alpha-Al2O3 by r²SCAN => bulk over shear modulus 1.56, longitudinal sound speed 10.9 km/s, transverse sound speed 6.43 km/s, mean sound speed 7.13 km/s, Debye temperature 1040 K, minimum lattice thermal conductivity 3.2 W/(m K); vs experimental value: longitudinal speed of sound = 11.2 km/s (α), transverse speed of sound = 6.35 km/s (Voigt-Reuss-Hill average of measured elastic constants), Debye temperature = 1000 K (sapphire, approximate value)
orthorhombic SnZnCuHf (Pmmm, No. 47) by r²SCAN (remark: metallic, and in good metals electrons carry most of the heat) => bulk over shear modulus 1.82, longitudinal sound speed 4.45 km/s, transverse sound speed 2.51 km/s, mean sound speed 2.79 km/s, Debye temperature 322 K, minimum lattice thermal conductivity 0.79 W/(m K)